Calculated properties

v2-sregTM run on chalcopyrite GaAgTe2 finished: calculated largest energy gap near the Fermi level = 0.677 eV, calculated E_gap (HOMO-LUMO) = 0.677 eV; vs measured: band gap = 1.32 eV
r²SCAN run on U2SbTe [P4/mmm] finished: net spin moment = 0.00 μ_B/atom
r²SCAN with HSE06 band edges run on SrZn2O3 [Immm], F on O's site, site 2c at 0.5 0.5 0, in the growth that favours it most finished: E_form (EF at midgap) = 0.21 eV
r²SCAN+rVV10 run on (001) In2LiPSe2 surface [I-4m2] (remark: may be polar) finished: E_surf = 1.08 J/m²
r²SCAN run on Ag4Te [I4/m] finished: interband imaginary permittivity ε″ at 3 eV = 11, interband imaginary permittivity ε″ at 5 eV = 6.8
LDA run on BaSr2CaIr4 [Pm], 1 + 1 superlattice (remark: doubtful: it includes the strain energy of another functional's geometry) finished: formation energy = -0.11 eV per atom
r²SCAN run on MnOs [Pmma] finished: net spin moment = 0.00 μ_B/atom
r²SCAN+rVV10 run on rhombohedral GeTe(11-20) on PtS(101) finished: work of separation (WoS) = 1.00 J/m², shortest interfacial contact distance = 2.37 Å, interfacial dipole energy = -0.655 eV
r²SCAN+rVV10 run on MgPb4S5 [R-3m] finished: volume per atom = 24.5 Å³/atom
r²SCAN+rVV10 run on KF(100) on La3TaO7(001) finished: shortest interfacial contact distance = 2.15 Å
r²SCAN run on Zn2Au2AgMg [P-3m1] finished: elastic constant C11 = 178 GPa, elastic constant C12 = 101 GPa, elastic constant C13 = 65.0 GPa, elastic constant C33 = 136 GPa, elastic constant C44 = 29.0 GPa, elastic constant C14 = -2.2 GPa
r²SCAN run on PtRhFeTa [Pmmm] (remark: metallic, and in good metals electrons carry most of the heat) finished: bulk/shear modulus ratio = 1.87, longitudinal wave speed cL = 5.24 km/s, S-wave velocity VS = 2.93 km/s, Debye sound velocity vD = 3.26 km/s, Debye temperature θD = 399 K, glass limit of κ_lat = 1.0 W/(m K)
PBEsol run on RbIrSe2 [R-3m] (remark: doubtful: two programs disagree under PBEsol) finished: lattice thermal conductivity κL along c at 300 K = 2.046 W/(m K)
PET-OMAD-S (machine-learned potential) run on Zn4Pt5Zr [P4/mmm] finished: volume per atom = 14.6 Å³/atom
r²SCAN+rVV10 run on CaBaN [R3m] finished: CIE 1976 lightness = 56, redness (a*) = 2, CIE b* = -5, CIE 1976 a,b chroma = 5
r²SCAN+U shifted to the HSE06 gap run on Cr2Ti4O11 [P-1] finished: refractive index at 589 nm in a direction 20° from the b axis = 2.40, n (λ = 589 nm, E at 28° to c) = 2.48, principal refractive index at 589 nm (54° from a) = 2.55
r²SCAN run on LaCaGe [P-62m] finished: elastic constant C11 = 89.2 GPa, elastic constant C12 = 31.6 GPa, elastic constant C13 = 27.7 GPa, elastic constant C33 = 82.8 GPa, elastic constant C44 = 36.3 GPa
HSE06 with spin–orbit coupling run on ScCu2YO4 [P-3m1], p-type transport finished: thermoelectric power at 900 K and a carrier density of 1e+18 cm⁻³ = 873 uV/K, thermoelectric power at 900 K and a carrier density of 1e+19 cm⁻³ = 675 uV/K, thermoelectric power at 900 K and a carrier density of 1e+20 cm⁻³ = 476 uV/K, thermoelectric power at 900 K and a carrier density of 1e+21 cm⁻³ = 277 uV/K
r²SCAN with HSE06 band edges run on layered perovskite In2La2BaO7, H interstitial, in the growth that favours it most finished: formation energy in the +1 charge state with the Fermi level at the valence band maximum = -1.54 eV, formation energy in the -1 charge state with the Fermi level at the valence band maximum = 3.95 eV
r²SCAN run on Er2TbNa3S6 [C2/m] finished: CBM effective mass = 0.54 m_0
r²SCAN run on PdCrZr2 [P4/mmm] finished: shear modulus of elasticity = 45.9 GPa, modulus of elasticity in tension = 122 GPa, Poisson ratio = 0.32, density = 7.79 g/cc, inverse volume compressibility = 115 GPa, universal elastic anisotropy (AU) = 0.42
r²SCANh run on Ca5P3 [C2/m] finished: volume per atom = 25.1 Å³/atom
r²SCAN+rVV10 shifted to the HSE06 gap run on C16H13Cl [P-1] finished: principal refractive index at 589 nm (35° from a) = 1.70, n (λ = 589 nm, E at 19° to c) = 1.97, refractive index at 589 nm in a direction 45° from the b axis = 2.00
r²SCAN shifted to the HSE06 gap run on Fr3AlF6 [Fm-3m] finished: long-wavelength index of refraction = 1.55, electronic contribution to the dielectric constant = 2.39, refractive index at 589 nm = 1.56, reciprocal dispersive power = 85, E_onset (direct absorption, α = 1/μm) = 8.14 eV, calculated onset–gap separation (E_onset − E_gap) = 0.39 eV